{"compound": "Sr2Pd5Sb3", "space_group": "Ibam", "method": "r2SCAN meta-GGA", "cell volume per atom [A^3/atom]": 22.5}
{"compound": "CH3Cl", "space_group": "P21/c", "method": "HSE06+D3(BJ)", "cell volume per atom [A^3/atom]": 12.9}
{"compound": "Y3Co6Sn5", "space_group": "Immm", "method": "r2SCAN meta-GGA", "cell volume per atom [A^3/atom]": 18.6}
{"compound": "Mn9Fe4O24", "space_group": "Cm", "method": "r2SCAN+U", "cell volume per atom [A^3/atom]": 11.1}
{"compound": "Sr2Ni2Ru2Si3Ge", "space_group": "C2", "system": "under biaxial strain of -1.5% in the (001) plane", "method": "HSE06 hybrid DFT", "cell volume per atom [A^3/atom]": 17.1}
{"compound": "cadmium cyanamide", "space_group": "R-3m", "experiment": "volume = 13.10 Å³/atom (diffraction)", "method": "PET-MAD-S 1.6 (machine-learned potential)", "cell volume per atom [A^3/atom]": 13.2}
{"compound": "CaPbHgCl6", "space_group": "P-31c", "method": "r2SCAN+rVV10", "cell volume per atom [A^3/atom]": 28.2}
{"compound": "KSc2FeO6", "space_group": "R-3", "method": "CHGNet 0.3.0+D3(BJ) (machine-learned potential)", "cell volume per atom [A^3/atom]": 13.1}
{"compound": "Na(ClO2)F2", "space_group": "Cmcm", "method": "r2SCAN meta-GGA", "cell volume per atom [A^3/atom]": 15.1}
{"compound": "indium(I) selenide", "space_group": "P-3m1", "method": "r2SCAN-L", "cell volume per atom [A^3/atom]": 28.7}
{"compound": "rock-salt lutetium monosulfide", "experiment": "volume = 18.82 Å³/atom (diffraction)", "method": "r2SCAN meta-GGA", "cell volume per atom [A^3/atom]": 19.3}
{"compound": "Pt2SbTe3", "space_group": "P-3m1", "method": "r2SCAN+rVV10", "cell volume per atom [A^3/atom]": 24.4}
{"compound": "Sr(BF4)F", "space_group": "C2/c", "method": "r2SCAN meta-GGA", "cell volume per atom [A^3/atom]": 18.1}
{"compound": "HfTi3Ir4GeSb3", "space_group": "P-42m", "method": "r2SCAN meta-GGA", "cell volume per atom [A^3/atom]": 19.2}
{"compound": "Pb7Sn3", "space_group": "C2/m", "method": "PET-OMAD-S (machine-learned potential)", "cell volume per atom [A^3/atom]": 28.9}
{"compound": "CoAuS2", "space_group": "P2/c", "method": "r2SCAN meta-GGA", "cell volume per atom [A^3/atom]": 16.6}
{"compound": "Y2Fe4Si3Ge", "space_group": "Amm2", "system": "under biaxial strain of -1.2% in the (001) plane", "method": "PET-OMat-S (machine-learned potential)", "cell volume per atom [A^3/atom]": 15.0}
{"compound": "Ba3AlN3", "space_group": "P21/c", "method": "r2SCAN+rVV10", "cell volume per atom [A^3/atom]": 19.3}
{"compound": "C6H4BF3N2Se", "space_group": "P-1", "experiment": "volume = 11.80 Å³/atom (296 K, diffraction)", "method": "r2SCAN+rVV10", "cell volume per atom [A^3/atom]": 11.2}
{"compound": "RbMo3Se3", "space_group": "P63/m", "method": "r2SCAN meta-GGA", "cell volume per atom [A^3/atom]": 24.7}
{"compound": "AgAuNi10", "space_group": "C2/m", "method": "PET-OMat-S (machine-learned potential)", "cell volume per atom [A^3/atom]": 11.9}
{"compound": "HfGe", "space_group": "Cmcm", "method": "r2SCAN meta-GGA", "cell volume per atom [A^3/atom]": 18.1}
{"compound": "PdIBr", "space_group": "P42/n", "method": "r2SCAN meta-GGA", "cell volume per atom [A^3/atom]": 37.0}
{"compound": "Ba3EuTa2O9", "space_group": "P-3m1", "method": "r2SCAN meta-GGA", "cell volume per atom [A^3/atom]": 15.3}